* heterosite FePO4: r2SCAN+U (remark: without LO-TO splitting) top optical phonon 1228 cm-1
* calcium platinum hydride CaPtH2 (R-3m, rhombohedral): PBEsol (remark: without LO-TO splitting) top optical phonon 2087 cm-1
* YAuIn intermetallic (P-62m, hexagonal): r2SCAN (remark: without LO-TO splitting) top optical phonon 171 cm-1
* ScGe2InSe5 (P3m1, trigonal), on the lattice of ScGe2BiSe5: r2SCAN+rVV10 (remark: without LO-TO splitting) top optical phonon 277 cm-1
* HfAuAgZn intermetallic (F-43m, cubic): PBEsol (remark: without LO-TO splitting) top optical phonon 143 cm-1
* Ti6PdIn (Pm-3): PET-OMAD-S (machine-learned potential) (remark: without LO-TO splitting) top optical phonon 272 cm-1
* Cs2AgBiCl6 double perovskite: r2SCAN+rVV10 (remark: without LO-TO splitting) top optical phonon 286 cm-1; vs observed: highest zone-centre phonon 280 cm⁻¹ (single crystal, Raman spectroscopy at 532 nm)
* LaRu2AsP (I4mm, tetragonal): PBEsol (remark: without LO-TO splitting) top optical phonon 356 cm-1
* AgIr7 (P4/mmm): HSE06 (remark: without LO-TO splitting) top optical phonon 212 cm-1
* SnGeO3 (R-3, rhombohedral): r2SCAN (remark: without LO-TO splitting) top optical phonon 882 cm-1
* sodium gallium iodide Na3GaI4 (I4/mmm, tetragonal): PET-OMat-S (machine-learned potential) (remark: without LO-TO splitting) top optical phonon 120 cm-1
* Ga2P3O9F3 (P6_3/m, hexagonal): r2SCAN (remark: without LO-TO splitting) top optical phonon 1259 cm-1
* L12 TiAl3: PBEsol (remark: without LO-TO splitting) top optical phonon 353 cm-1
* zinc indium sulfide ZnIn2S4 (R3m, rhombohedral): r2SCAN+rVV10 (remark: without LO-TO splitting) top optical phonon 384 cm-1
* vanadium iridium nitride V3IrN (Pm-3m, cubic): HSE06 (remark: without LO-TO splitting) top optical phonon 750 cm-1
* yttrium silicide YSi2 (P6/mmm, hexagonal), +2.4% shear strain between [0001] and [1-100]: PBEsol (remark: without LO-TO splitting) top optical phonon 417 cm-1
* Sn6STe5 (P-3m1, trigonal), -1.5% biaxial strain in the (10-10) plane: PBEsol (remark: without LO-TO splitting) top optical phonon 187 cm-1
* 2H-SiC (P6_3mc, hexagonal), +1.5% shear strain between [1-100] and [0001]: PBEsol (remark: without LO-TO splitting) top optical phonon 826 cm-1; vs observed: unstrained SiC (3-layer polytype, F-43m): highest zone-centre phonon 795 cm⁻¹ (Raman)
* In4GaNSb4 (R3m, rhombohedral): PET-MAD-S 1.6 (machine-learned potential) (remark: without LO-TO splitting) top optical phonon 522 cm-1
* KTlCdSnSe4 (I222, orthorhombic): PET-OMat-S (machine-learned potential) (remark: without LO-TO splitting) top optical phonon 227 cm-1
* tungsten phosphide WP4 (C2/c, monoclinic): PBEsol (remark: without LO-TO splitting) top optical phonon 537 cm-1
* Ti3Co2Ir3 intermetallic (P-62m, hexagonal), -3.6% uniaxial strain along [0001]: r2SCAN (remark: without LO-TO splitting) top optical phonon 281 cm-1
* Ti4CrN5 (I4/mmm): MACE-MPA-0 (machine-learned potential) (remark: without LO-TO splitting) top optical phonon 520 cm-1
* CoPt3Ni2Ta3 intermetallic (Imm2, orthorhombic): MACE-MPA-0 (machine-learned potential) (remark: without LO-TO splitting) top optical phonon 181 cm-1
* Mg2CdN2 (I4/mmm): PET-OMat-S (machine-learned potential) (remark: without LO-TO splitting) top optical phonon 610 cm-1
* Pd6CuAu2Zn3 intermetallic (Cmmm, orthorhombic): r2SCAN (remark: without LO-TO splitting) top optical phonon 218 cm-1
* KAg3Se2 (C2/m): r2SCAN (remark: without LO-TO splitting) top optical phonon 170 cm-1
* Ge2SiSe6 (C2/c, monoclinic): r2SCAN+rVV10 (remark: without LO-TO splitting) top optical phonon 472 cm-1
* CeSnO4 (P4/mmm), -4.5% biaxial strain in the (001) plane, other dimensions held: rVV10+U+SOC (remark: without LO-TO splitting) top optical phonon 638 cm-1
* barium indium niobium oxide Ba2InNbO6 (P4/mmm, tetragonal): r2SCAN (remark: has imaginary modes; without LO-TO splitting) top optical phonon 741 cm-1
* Mg2ZnC3N6 (C2/m, monoclinic), at 16 GPa: PBEsol (remark: without LO-TO splitting) top optical phonon 2185 cm-1
* magnesium yttrium sulfide MgY2S3 (P-3m1, trigonal): r2SCAN (remark: without LO-TO splitting) top optical phonon 345 cm-1